Simulation summary

According to rVV10, C6H8As2 [P21/c] (at 2 GPa) has a volume of 10 Å³/atom.
At the r2SCAN meta-GGA level, orthorhombic SrCuO2 (-3.6% uniaxial strain along [001]) shows a volume of 14 Å³/atom.
At the DFT (PBEsol) level, La2Ga2O2Se3S [Pmc21] shows a volume of 19 Å³/atom.
According to r2SCAN meta-GGA, Co3(N2H4)2(N3)6 [P21/c] has a volume of 11 Å³/atom. In the lab, it shows a volume of 11.05 Å³/atom (293 K, diffraction).
According to r2SCAN meta-GGA, Ga3AlP2Sb2 [P3m1] (-1% uniaxial strain along [11-20]) has a volume of 24 Å³/atom.
At the r2SCAN meta-GGA level, BaTiRhP2 [F222] shows a volume of 21 Å³/atom.
According to r2SCAN meta-GGA, K2HgSiTe4 [I-42m] (+0.75% uniaxial strain along [001]) has a volume of 34 Å³/atom.
At the DFT-LDA level, Cu shows a volume of 11 Å³/atom. As measured, it has a volume of 11.83 Å³/atom (diffraction).